Calculated properties

Within PET-MAD-S 1.6 (machine-learned potential), AgYSn2 (P4/mmm) is found to have a volume of 23 Å³ per atom.

TaNi$_8$ (I4/mmm) was studied in DFT-r2SCAN, where its average Bader charge of Ta equals 1.38 e and its average Bader charge of Ni equals -0.17 e.

BiRhGeO$_6$ (P-31c) was studied in DFT-r2SCAN, where its D(E$_F$) with spin-orbit interaction equals 0.20 per eV per atom.

Within DFT-r2SCAN, MgV$_4$S$_8$ (F-43m) (T/K = 600) is found to have an ω at 50% κ$_{ph}$ accumulation (100 nm grains) of 71 cm-1 and an ω at 90% κ$_{ph}$ accumulation (100 nm grains) of 115 cm-1.

Ba$_2$ZnTeS$_5$ (Cmc2$_1$) was studied in DFT-HSE06, where its computed energy band gap equals 1.1 eV.

LiBiPd$_2$O$_4$ (P4/nmm) was studied in r2SCAN + SOC (remark: The undoped crystal's own electrons and holes change the coefficient by 10 μV/K or more up to 10¹⁸ per cm³ at 600 K and up to 10¹⁹ at 900 K, and the second set's often at heavier doping and lower temperature too. Those values, of which some even have their sign reversed, hang on the gap, and on giving electrons and holes the same relaxation time. r2SCAN usually makes a gap too narrow. HSE06 gives these bands a gap of 1.66 eV), where its a-axis Seebeck coefficient α$_a$ (undoped, T = 300 K) equals -468 μV K⁻¹, its a-axis Seebeck coefficient α$_a$ (undoped, T = 600 K) equals -274 μV K⁻¹, its a-axis Seebeck coefficient α$_a$ (undoped, T = 900 K) equals -211 μV K⁻¹, its intrinsic Seebeck coefficient along the c axis at 300 K equals -68 μV K⁻¹, its intrinsic Seebeck coefficient along the c axis at 600 K equals -56 μV K⁻¹ and its intrinsic Seebeck coefficient along the c axis at 900 K equals -74 μV K⁻¹.

Within PBEsol+D3(BJ), C$_4$H$_8$N$_{10}$O$_8$ (P-1) is found to have a computed minimum direct band gap of 2.716 eV.

In experiments on CsCdCl3 (Pm-3m), a = 5.2 Å (diffraction). In experiments on CsCdCl3 (P63/mmc), the density is 3.96 g/cm³ (single crystal, measured density). cubic perovskite caesium cadmium chloride was studied in DFT-r2SCAN, where its theoretical density equals 4.014 g/cm3, its average nearest-neighbor distance ⟨d$_{NN}$⟩ equals 2.848 angstrom, its lattice parameter along the a axis equals 5.260 angstrom and its average Cd-site bond length (6 nearest neighbors) equals 2.630 angstrom.

BaCuSi$_3$ (I4mm) was studied in DFT-r2SCAN, where its elastic modulus c$_{11}$ equals 138 GPa, its elastic modulus c$_{12}$ equals 51.5 GPa, its elastic modulus c$_{13}$ equals 43.1 GPa, its elastic modulus c$_{33}$ equals 100 GPa, its elastic modulus c$_{44}$ equals 71.8 GPa and its elastic modulus c$_{66}$ equals 50.3 GPa.

A neutral carbon monovacancy (VC) (site 2 of 4) in HfTi$_5$C$_3$ (C2/m) (pure-element reservoirs, 36-atom supercell) was studied in SevenNet-0 (machine-learned potential), where its formation enthalpy equals 2.3 eV.

Within r2SCAN+U, La$_2$MnRhO$_6$ (C2/m) is found to have a principal EFG component V$_{zz}$ at the La site of -11.7 ×10²¹ V/m², an EFG asymmetry (La) of 0.95, an absolute value of the nuclear quadrupole coupling constant of lanthanum of 58.1 MHz, a maximum lanthanum nuclear quadrupole resonance (NQR) frequency of 11.2 MHz, a principal EFG component V$_{zz}$ at the Mn site of -3.72 ×10²¹ V/m² and an EFG asymmetry (Mn) of 0.24.

Within PET-OMat-S (machine-learned potential), BaSe$_2$S (P-42$_1$m) (under uniaxial strain of -3% in the [100] direction, other dimensions fixed) is found to have a lowest zone-centre optic mode frequency (negative when imaginary) of 58.20 cm-1.

CsRbIrF$_6$ (P312) was studied in DFT-r2SCAN, where its magnetic moment at the Ir site equals 0.52 μB and its magnetic moment at the F site equals 0.04 μB.

S on O's site in MoO3 (Pna21) (site 4a at 0.2 0.29 0.46) was studied in r2SCAN with HSE06 band edges (remark: further charges may be stable), where its zero-phonon line for hole capture in charge state +1 equals 2.34 eV, its Franck–Condon relaxation energy on hole trapping by the +1 charge state equals 0.52 eV, its average phonon energy ⟨ħω⟩ for hole trapping at a defect of charge +1 equals 47 meV, its lower bound on the Huang–Rhys factor S for hole capture in charge state +1 equals 11.2, its ΔE$_b$ (classical, nonradiative hole capture, q = +1) equals 1.59 eV and its peak photon energy emitted if hole capture by the +1 charge state is radiative equals 1.82 eV.

wolframite-type scandium niobate (P2/c) was studied in DFT-r2SCAN, where its enthalpy of formation equals -3.4 eV per atom.

Within DFT-HSE06, KNbO3 (P4mm) (-2% biaxial strain in the (110) plane) is found to have a computed energy band gap of 2.9 eV.